First-principles data

When SrNiPdO4 (space group Imma) is calculated with r2SCAN+U, the pressure derivative of the band gap is -11.5 meV/GPa, the calculated dE_g/d ln V is 1.15 eV, the d ln M/d ln V is -0.03 and the bulk modulus B is 101 GPa.
When CuGaSeS (space group Cc) is calculated with HSE06+SOC, the intrinsic carrier concentration ni at T = 900 K is 5.7e+14 cm⁻³.
We ran r2SCAN+rVV10 with HSE06 band edges on a F-43m AlAs(110)/Fd-3m Si(100) heterostructure, coincidence cell 4 and found that its barrier height for holes going from the film to the substrate is -0.756 eV and its barrier height for electrons going from the substrate to the film is 0.108 eV.
When BaSiO3 (space group P212121) is calculated with DD-RSH-CAM, the bandgap calculated with the DD-RSH-CAM functional is 8.61 eV.
When Ir4BeSi2 (space group Pnma) is calculated with DFT (PBEsol), the G is 114 GPa and the Young's modulus is 302 GPa.
When Tl3(SeO4)2 (space group R-3m) is calculated with r2SCAN+rVV10, the Se-site Vzz is -2.27 ×10²¹ V/m² and the asymmetry parameter of the electric field gradient at Se is 0.00.
When BiGa2Se4 (space group P4/nnc) is calculated with HSE06 with spin-orbit coupling where it matters, at 300 K, the m*_DOS,h (HSE06) is 2.05 m_0.
When Rh3PtAl4 (space group Pmmm) (pressure: 6 GPa) is calculated with DFT (r2SCAN), the maximum distance from Al to its first-shell neighbors is 3.162 Å and the volume strain εV is -2.644 %.
When AlB2-type CrB2 (space group P6/mmm) is calculated with DFT (r2SCAN), the elastic constant C12 is 133.8 GPa, the elastic constant C13 is 97.60 GPa, the elastic constant C33 is 392.4 GPa, the elastic constant C44 is 171.0 GPa, the largest local spin magnetic moment μ_spin is 2.082 Bohr magnetons and the ν (Hill average) is 0.183. Experimentally, it has a C12 of 117.3 GPa (single crystal, 300 K, rectangular parallelepiped resonance), a C13 of 119.7 GPa (single crystal, 300 K, rectangular parallelepiped resonance), a C33 of 343.3 GPa (single crystal, 300 K, rectangular parallelepiped resonance), a C44 of 143.1 GPa (single crystal, 300 K, rectangular parallelepiped resonance), an ordered moment of 0.5 μB (hexagonal C32 (AlB2-type), single crystal, for Cr, neutron scattering) and a Poisson's ratio of 0.206 (single crystal, 300 K, rectangular parallelepiped resonance).
When C14H13N5O2S (space group P-1) is calculated with hybrid DFT (HSE06), the calculated E_gap is 2.28 eV.
When ZnCr2O4 (space group Fd-3m) is calculated with r2SCAN+U and HSE06, the static dielectric constant ε0 is 9.2.
We ran DFT (PBEsol) on CaBe2N2 (space group I4/mcm) and found that its cell volume per atom is 10.3 Å^3/atom. In experiments on it, the volume is 10.64 Å³/atom (diffraction).
When an Ir(111)/CeO2(111) (fluorite structure) stack is calculated with r2SCAN+rVV10 (remark: this method failed a lab check: a work of adhesion's change between two substrates), the separation work is 1.72 J/m2, the adhesion energy Wad (capped at twice the metal's surface energy) is 1.72 J/m2 and the Young contact angle θY is 114 degrees.
When Fe2Pd6Pt (space group P21/c) is calculated with DFT (r2SCAN), the Fe local moment is 3.48 Bohr magnetons and the Pt local moment is 0.32 Bohr magnetons.
When MnPdO4 (space group C2/m) (at 300 kelvin) is calculated with r2SCAN+U+rVV10, the intragrain lattice thermal conductivity along a for a grain size of 100 nm is 18 W/(m·K), the κL along b in a single 100 nm grain is 87 W/(m·K) and the κL ∥ c (within one 100 nm grain) is 63 W/(m·K).
When a substitutionally disordered alloy of Zr5Si1.5Ga1.5 (space group P63/mcm) is calculated with DFT (r2SCAN), the mixing energy is -10.4 meV per atom, the symmetric Margules parameter W is -0.111 eV per shared site, the net spin magnetic moment per atom is 0.00 μ_B/atom, the density ρ is 6.31 g/cm^3 and the excess volume relative to Vegard's law is -0.2 %.
We ran DFT (r2SCAN) on ordered Ba0.8Sr0.2Mg (space group P4/mmm) and found that its mean atoms-in-molecules (AIM) charge on Ba is 0.90 e, its mean atoms-in-molecules (AIM) charge on Sr is 1.13 e and its mean atoms-in-molecules (AIM) charge on Mg is -0.95 e.
We ran hybrid DFT (HSE06) on a substitutional Pd impurity at the Au site (PdAu) (next to 11 Au, 1 Pt and 1 Sr) in SrPtAu11 (space group P-1) (1 out of 22) and found that its average DOS within approximately ±0.4 eV of the Fermi level is 0.253 states/eV per atom.
When CdMnOS (space group Pmmn) (up-down-up-down spin configuration) is calculated with DFT-LDA (remark: doubtful), the ΔE vs. the calculation with initially parallel spins is -16.66 meV per Mn atom.
When Rb2Fe2O(AsO4)2 (space group Pnma) is calculated with r2SCAN+U, the electron occupation of the 4p subshell per arsenic atom is 1.2, the band center ε_4p − E_VBM of occupied As states is -5.10 eV, the electron occupation of the 2p subshell per oxygen atom is 5.1 and the band center ε_2p − E_VBM of occupied O states is -2.91 eV.
When CdTa(BF4)F6 (space group P21/c) is calculated with DFT (r2SCAN), the energy offset between the first and second valence bands is 0.00 eV.
When Ba2SiO4 (space group P21/m) (at 300 kelvin) is calculated with DFT (r2SCAN), the a-axis lattice thermal conductivity is 1.4 W/(m·K), the b-direction phonon thermal conductivity kph is 1.2 W/(m·K) and the lattice thermal conductivity along the c axis is 1.6 W/(m·K).
When Cs2GeSe3(20-1) (space group C2/m) (top layer Cs, then Se, from the bulk band edges) is calculated with r2SCAN+rVV10, the CBM depth below vacuum is 2.31 eV.
When MgV6O5F19 (space group P1) is calculated with r2SCAN+U+rVV10, the distance between the nearest vanadium and oxygen atoms is 1.60 Å, the distance between the nearest vanadium and fluorine atoms is 1.71 Å and the distance between the nearest magnesium and fluorine atoms is 1.95 Å.